[a hybrid's calculation of manganese's light (HSE06 ΔSCF on r2SCAN+U's structure, scaled to measurement)] tristrontium tungstate (space group P21/c, #14): Mn²⁺ emission energy = 2.064 eV